DFT results

Co7B3 in P63mc
functional: r²SCAN
magnetization M: 0.96 μB per atom

wurtzite SiGe in P63mc
functional: PBEsol
wavenumber of the lowest-lying optical phonon at the Brillouin zone centre (negative if imaginary): 66.23 1/cm

orthorhombic Sc2Zn5Sn in Cmcm, no. 63
functional: r²SCAN
Fermi-level density of states: 0.35 per eV per atom

MnFeRh4Al2 in P4/mmm
functional: r²SCAN
magnetization M: 1.13 μB per atom

BiPuO4 in I41/amd
functional: r²SCAN
total DOS at the Fermi energy calculated with SOC: 0.29 per eV per atom

orthorhombic FeSi2, (100) biaxial strain, ε = +3%
functional: WC
hole conductivity effective mass (directional harmonic mean): 0.268 m_e
experiment: unstrained FeSi2 (Cmce): hole mass = 0.9 m_e (multi-band fit to Udono's measured conductivity)

rhombohedral IrPt3Sb8 in R-3, no. 148
functional: r²SCAN
cell parameter a: 9.163 Å
cell parameter along the c axis: 11.28 Å

orthorhombic BaYCuSeS2 in Cmcm, no. 63, hole transport
functional: r2SCAN+SOC
S at carrier concentration 1e+18 cm⁻³ and T = 300 K: 503 uV/K
S at carrier concentration 1e+19 cm⁻³ and T = 300 K: 310 uV/K
S at carrier concentration 1e+20 cm⁻³ and T = 300 K: 153 uV/K
S at carrier concentration 1e+21 cm⁻³ and T = 300 K: 61 uV/K

orthorhombic Nb6Mo5Ru in Immm, no. 71
functional: r²SCAN
imaginary part of the dielectric constant due to interband transitions at 0.5 eV: 81
imaginary part of the dielectric constant due to interband transitions at 0.75 eV: 45
imaginary part of the dielectric constant due to interband transitions at 1 eV: 36
imaginary part of the dielectric constant due to interband transitions at 1.25 eV: 34
imaginary part of the dielectric constant due to interband transitions at 1.5 eV: 30
imaginary part of the dielectric constant due to interband transitions at 2 eV: 27

cubic ZrTiMoPd in F-43m, no. 216
functional: r²SCAN
Fermi-level density of states: 0.44 per eV per atom

orthorhombic LiAgCuBr4 in Imma, no. 74
functional: r2SCAN+U+rVV10
Ag 4d projected DOS at the Fermi level (states/eV per Ag atom): 0.092
Cu 3d projected DOS at the Fermi level (states/eV per Cu atom): 0.16
Br 4p projected DOS at the Fermi level (states/eV per Br atom): 0.088

orthorhombic Mg3RhGa2 in Immm, no. 71
functional: HSEsol
remark: doubtful: it relaxed to a cell whose proportions differ from the given one's by over 8%
wavenumber of the lowest-lying optical phonon at the Brillouin zone centre (negative if imaginary): 73.38 1/cm